Task: estimate the r2SCAN+rVV10 result for Sn9Si16O30S20 (#5).
Answer: total magnetic moment per atom 0.00 μB per atom

Q: What does r²SCAN give for NaF2(BF4) (P-1)?
A: The formation enthalpy is -2.38 eV per atom.

Task: estimate the r²SCAN result for a Mo-on-Nb substitution in SbNbS4 (#187) (site fraction 1/4) (remark: doubtful: it includes the strain energy of another functional's geometry).
Answer: substitution energy E_sub 0.94 eV

Q: What does HSE give for CsAuS (Cmcm)?
A: The theoretical min. direct gap is 2.98 eV.

Task: estimate the PBE0@PBE result for zinc-blende GaAs (uniaxial [110] strain of -1.5%).
Answer: theoretical minimum direct band gap 1.897 eV
Measurements on unstrained GaAs (zincblende, F-43m) find a band gap of 1.42 eV (300 K, spectroscopic ellipsometry).

Q: What does HSE give for beta-Zn2P2O7 (C2/m)?
A: The theoretical min. direct gap is 6.46 eV and the crystal density is 4.23 g/cm³.
When Zn2P2O7 (α, C2/c) is measured, the density is 4.13 g/cm³ (single crystal, X-ray density, X-ray diffraction).

Task: estimate the DFT-LDA result for TiNi2Sn (#225) (at p = 8 GPa).
Answer: V/N 12.8 Å^3/atom
Experimentally, TiNi2Sn (Fm-3m) at ambient pressure has a volume of 14.11 Å³/atom (diffraction).

Task: estimate the GGA-PBE result for PbTaO3 (#227).
Answer: total magnetic moment per atom 0.00 μB per atom